Simulation summary

tetragonal RuIr6Ni [P4/mmm] | r2SCAN meta-GGA | lattice parameter along the a axis 3.799 Å | lattice constant c 7.609 Å | D_calc 19.86 g/cm^3 | mean NN distance 2.686 Å
monoclinic CoNiGeSi [Pm], +0.5% biaxial strain in the (001) plane | r2SCAN meta-GGA | lattice parameter along the a axis 5.189 Å | b 3.301 Å | lattice constant c 5.810 Å | D_calc 7.287 g/cm^3 | mean NN distance 2.286 Å | smallest first-neighbour distance of silicon 2.244 Å
cubic RuIr7 [Fm-3m], Pt replacing Ir (next to 12 Ir), 1 in 28 | r2SCAN meta-GGA | lattice parameter along the a axis 7.678 Å | average distance from the dopant site to its 12 nearest neighbors 2.735 Å | relative change in volume per atom 0.224 %
tetragonal ErPO4 (erbium orthophosphate) [I4_1/amd] | rev-vdW-DF2 | lattice parameter along the a axis 6.851 Å | lattice constant c 6.004 Å [measured: a = 6.851, c = 5.997 Å (diffraction)]